monoclinic Mn(C4H4N2)2(SeCN)2 (space group C2/m); r2SCAN+rVV10; volume 12.4 Å³ per atom [experiment: volume = 13.11 Å³/atom (293 K, diffraction)]
tetragonal Be2SeTe (space group I-42d); DFT-PBEsol; calculated band gap 2.04 eV
La15GdO24 (space group C2); DFT-r2SCAN; net moment 0.17 μB per atom
tetragonal Zn3NbTi2 (space group P4/mmm), Ta atom occupying a Ti lattice site, on 1 of 8 sublattice sites; HSE12; density of states within about 0.4 eV of the Fermi level 0.481 states/eV per atom
orthorhombic MgCa4S5(010) surface (space group Immm), top layer MgCa4S5, then MgCa4S5, from the bulk band edges; DFT-r2SCAN; surface ionization energy 5.05 eV
orthorhombic Pt4Y3Ca3 (space group Amm2); DFT-r2SCAN; resistivity times mean free path along worst axis 28.7 ×10⁻¹⁶ Ω m²
BaLa4Ag5 (space group P4/mmm); DFT-r2SCAN; spread of the superconducting gap over the Fermi surface in r2SCAN, with any correction for spin-orbit coupling 23 %; London penetration depth without defects in r2SCAN, with any correction for spin-orbit coupling 63 nm; coherence length without defects in r2SCAN, with any correction for spin-orbit coupling 309 nm; product of λ and the phonons' mean square energy in r2SCAN, with any correction for spin-orbit coupling 37 meV²; logarithmic mean energy of the phonons that couple in r2SCAN, with any correction for spin-orbit coupling 5.8 meV
trigonal Ta6Mg3O11(10-10) surface (space group P-3m1), top layer half a plane of O, then MgO, from the bulk band edges; DFT-r2SCAN; surface electron affinity 3.22 eV
zinc-blende SiGe, under +4.5% shear between [001] and [110]; DFT-r2SCAN; mean distance to the nearest neighbour 2.376 Å; shortest distance from Si to its first shell of neighbours 2.376 Å; longest distance from Si to its first shell of neighbours 2.427 Å
orthorhombic AgYSe2(011) surface (space group P212121), top layer Ag, then Se, from the bulk band edges; DFT-r2SCAN; surface ionization energy 5.48 eV
triclinic VMgCuCaSe4 (space group P-1); DFT-r2SCAN; density 4.58 g/cm³; energy above competing phases 83 meV/atom; cohesive energy 4.05 eV/atom; states at Fermi level 0.21 per eV per atom
TiCoNiPt (space group Pmmm); DFT-r2SCAN; states at the Fermi level 0.29 per eV per atom
Pt2Mo-type Ni2V, +1.6% (010) biaxial strain; AM05; density of states within about 0.2 eV of the Fermi level 0.890 states/eV per atom; mean Fermi velocity 3.256 10⁵ m/s
orthorhombic Ag2SrGeTe4 (space group I222); r2SCAN+rVV10; elastic constant (C11) 82.6 GPa; elastic constant (C12) 34.8 GPa; elastic constant (C13) 26.4 GPa; elastic constant (C22) 37.5 GPa; elastic constant (C23) 23.7 GPa; elastic constant (C33) 39.9 GPa
orthorhombic Zn3RhSc4 (space group Pmmm); DFT-r2SCAN; interband ε2 (0.5 eV) 40; interband ε2 (0.75 eV) 20; interband ε2 (1 eV) 16; interband ε2 (1.25 eV) 13; interband ε2 (1.5 eV) 16; interband ε2 (2 eV) 14
orthorhombic GeVF4 (space group Pmn21); r2SCAN + spin-orbit coupling; orbital moments (spins along a, V) -0.030 μB; orbital moments (spins along c, V) -0.030 μB